formula  symmetry  case  method  remark  result  measured
tetragonal Ba1 N4  P42/mnm  -  r²SCAN  -  volume 19.1 Å³/atom  -
rhombohedral Au1 Cd1 Pd4 W2  R-3m  1:1 superlattice  GGA-PBEsol  -  ΔEf -0.05 eV atom⁻¹  -
tetragonal Pt1 Ru1 Sc1 Sn1  I-4m2  -  r²SCAN  -  bulk elastic modulus 177 GPa  -
K4CrO4(NO3)2  P21/c  -  r²SCAN  -  ΔE(VB1–VB2) 0.00 eV  -
TlCu2Se3  C2/m  -  HSE  -  computed Eg 1.12 eV  -
tetragonal Ag1 In8(110)  I4/mmm  13.9 Å slab  GGA-PBEsol  -  work function 4.15 eV  -
Cu2BeGeSe4  I-42m  -  r²SCAN  -  centroid of the Cu-projected phonon DOS 129 cm-1; centroid of the Be-projected phonon DOS 417 cm-1; centroid of the Ge-projected phonon DOS 188 cm-1; centroid of the Se-projected phonon DOS 161 cm-1  -
triclinic Ag1 Cl8 H2 Pb1  P-1  -  r²SCAN+rVV10  -  electron effective mass at 2° from c* 6.9 m_0; electron effective mass along an axis tilted 7 degrees from [1−10] 46 m_0  -
triclinic Bi2 F12 Mn1  P1  300 K  r²SCAN+U  -  median heat-carrier MFP 7.9 nm; median vg (heat carriers) 1.7 km/s; median lifetime of the phonons responsible for heat conduction 4.0 ps  -
monoclinic N3 Na3 W1  Cc  -  HSE06+D3  -  ΔEf -0.50 eV atom⁻¹  formation enthalpy = -358.7 kJ/mol (high-temperature calorimetry)
rhombohedral ordered Rh2As0.5P0.5  R-3m  -  r²SCAN  -  average Bader charge of Rh -0.07 e; average Bader charge of As 0.23 e; average Bader charge of P 0.06 e  -
YZnSn  P63/mmc  -  r²SCAN with spin–orbit coupling  The undoped crystal's own electrons and holes change the coefficient by 10 μV/K or more up to 10²¹ per cm³ at 300 K, up to 10²¹ at 600 K and up to 10²¹ at 900 K, and the second set's often at heavier doping and lower temperature too. Those values, of which some even have their sign reversed, hang on the overlap, and on giving electrons and holes the same relaxation time. r2SCAN can close a real gap. HSE06 gives these bands no gap  intrinsic a-axis conductivity normalised by the relaxation time τ at 300 K 120 ×10¹⁸ per Ω m s; intrinsic a-axis conductivity normalised by the relaxation time τ at 600 K 120 ×10¹⁸ per Ω m s; intrinsic a-axis conductivity normalised by the relaxation time τ at 900 K 120 ×10¹⁸ per Ω m s; undoped electrical conductivity over relaxation time along the c axis at 300 K 57 ×10¹⁸ per Ω m s; undoped electrical conductivity over relaxation time along the c axis at 900 K 58 ×10¹⁸ per Ω m s  -
tetragonal Au1 La1 Mg2 Sn1  I4mm  -  r²SCAN  -  ħΩ_p 3.5 eV; RMS Fermi speed 0.53 ×10⁶ m/s; Fermi-level density of states g(EF) summed over spin 0.41 per eV per atom; λep 0.35; λtr 0.32; λtr-weighted median phonon energy 8.7 meV  -
tetragonal K2 Mn1 O7 V2  P-421m  -  r²SCAN+U and HSE06  -  clamped-ion dielectric permittivity ε(∞) 2.89; phonon contribution to the static permittivity 3.80; index of refraction 1.70; optical anisotropy Δn 0.158; reflectance in the transparent region below the gap 0.067; electronic polarizability 18.9 Å³ per formula unit  -
Cu2As2O7  C2/c  at 300 K  r²SCAN  -  CV 2.43 MJ/(m³ K)  -
NbIn  P21/m  -  r²SCAN  -  product of resistivity and electron mean free path along the least favourable axis 40.4 ×10⁻¹⁶ Ω m²  -
trigonal Ba1 Cr2 In1 O8  P-3  -  r²SCAN+U  -  net magnetization 0.063 T; spin polarization P at the Fermi energy 100 %  -
hexagonal As1 Ba1 Li1  P-6m2  C-on-As substitution, at the allowed chemical potentials that minimize its formation energy  r²SCAN+rVV10 with HSE06 band edges  -  formation energy for EF in the middle of the band gap 2.90 eV  -
Na4Pu3ZrS8  R-3m  -  HSE  -  computed Eg 0.11 eV  -
tetragonal Co3 Fe2 Mn1  P4/mmm  -  r²SCAN  -  free-carrier plasma energy without interband screening 4.76 eV; minimum unscreened plasma energy over polarizations 4.65 eV; fraction of incident sunlight absorbed by an opaque specimen 42 %; visible light transmittance of a 10 nm film 20 %; width of the photon-energy range with hyperbolic dispersion 0.00 eV  -
orthorhombic Au1 O4 Sb1  Cmmm  -  r²SCAN+rVV10 shifted to the HSE06 gap  -  computed absorption onset relative to the band gap 0.39 eV; threshold energy for direct absorption of 10 per micrometer 3.85 eV; direct-transition absorption coefficient α(589 nm) 0.00 per μm; limiting efficiency of a 0.5-micrometre-thick solar cell based on the direct absorption spectrum 4.1 %  -
trigonal Ga2 Hf1 N2 V3  P3m1  -  r²SCAN  -  d ln M/d ln V 8.71; bulk modulus under hydrostatic loading 157 GPa  -
orthorhombic Cr1 Dy1 O3  Pnma  -  r²SCAN+rVV10  -  density 8.09 g/cm3; ΔE vs. competing phases -85 meV per atom  density = 7850 kg/m³
hexagonal V2AlC(0001) deposited on CsCl-type HoMg(100), coincidence cell 3  -  -  r²SCAN+rVV10  -  separation work 3.08 J m-2; shortest nearest-neighbor distance across the interface 2.74 angstrom; work function of V2AlC minus that of HoMg 1.88 eV  -